Task: estimate the r2SCAN+rVV10 result for Tl₂GaPaCl₈ (P2/m).
Answer: calculated band gap 1.00 eV

Task: estimate the HSE12s result for Pd₃AuCu₂Sn₈ (Pm).
Answer: calculated band gap 0.00 eV

Task: estimate the HSE06 hybrid DFT result for Ba₂SnS₄ (Pna2₁).
Answer: calculated band gap 3.51 eV

Q: What does HSE06 hybrid DFT give for SrNbV₂O₈ (P3̄m1)?
A: The calculated band gap is 0.00 eV.

Task: estimate the HSE06+D3(BJ) result for C₈H₆Se₂ (P2₁/c) (at a pressure of 6 GPa).
Answer: calculated band gap 2.73 eV

Task: estimate the DFT-LDA result for Ag2SnPbBr6 (Cm) (-1% biaxial strain in the (001) plane).
Answer: calculated band gap 2.01 eV

Task: estimate the DFT-LDA result for Na3Tl2InO6 (C2/m).
Answer: calculated band gap 0.92 eV

Task: estimate the HSE06 hybrid DFT result for Li3RhH4 (Cmcm).
Answer: calculated band gap 1.02 eV

Task: estimate the HSE06 hybrid DFT result for Ba3Er2Cu2PtO10 (C2/m) (remark: 4f levels left out).
Answer: calculated band gap 3.46 eV

Q: What does HSE06 hybrid DFT give for C₁₃H₁₁NOS (P2₁)?
A: The calculated band gap is 4.43 eV.

Task: estimate the HSE06 hybrid DFT result for Ba₂Cu₃O₆ (P2/m).
Answer: calculated band gap 1.66 eV

Q: What does r2SCAN+U+rVV10 give for Cs₂MnCl₄F₂ (I4/mmm)?
A: The calculated band gap is 1.25 eV.

Task: estimate the r2SCAN+rVV10 result for lithium formate monohydrate (CH₃LiO₃).
Answer: calculated band gap 5.85 eV

Task: estimate the HSEsol result for Co₂FeSi (Fm3̄m) (-2.4% [001] uniaxial strain).
Answer: calculated band gap 0.00 eV

Task: estimate the r2SCAN meta-GGA result for SrNi₃Sn₂ (P6₃/mmc).
Answer: calculated band gap 0.00 eV

Task: estimate the DFT (PBEsol) result for Au₂CdPbS₂Se₂ (Fmm2) (lattice parameters set to Ag₂CdPbS₂Se₂ values).
Answer: calculated band gap 0.00 eV

Task: estimate the HSE06 hybrid DFT result for ordered K₀.₅Li₀.₅NbO₂ (P3̄m1).
Answer: calculated band gap 2.34 eV

Q: What does HSE06 hybrid DFT give for Gd₃BiSn₄O₁₄ (R3̄m)?
A: The calculated band gap is 4.51 eV.

Task: estimate the M05-2X result for C14H24Si2 (C2/m).
Answer: calculated band gap 8.42 eV

Q: What does r2SCAN meta-GGA give for V6MnRu (P4/mmm)?
A: The calculated band gap is 0.00 eV.

Task: estimate the GW (G₀W₀@r2SCAN) result for FeCr₂O₄ (I4₁/amd).
Answer: calculated band gap 1.61 eV
When FeCr2O4 (Fddd) is measured, the band gap is 2.5 eV (single crystal, 10 K, optical conductivity onset from reflectivity).

Task: estimate the r2SCAN meta-GGA result for a slab model of the (110) surface of BaSr₂Zn (roughly 8 angstroms thick, using the ordered phase's crystallographic axes, outermost barium atoms replaced by calcium).
Answer: calculated band gap 0.00 eV

Q: What does HSE06 hybrid DFT give for CaBi₂SnO₈ (Cmmm)?
A: The calculated band gap is 1.00 eV.

Task: estimate the HSE12s result for Ir₃Si₂ (P3̄m1) (ε_biax = -1% in the (0001) plane).
Answer: calculated band gap 0.00 eV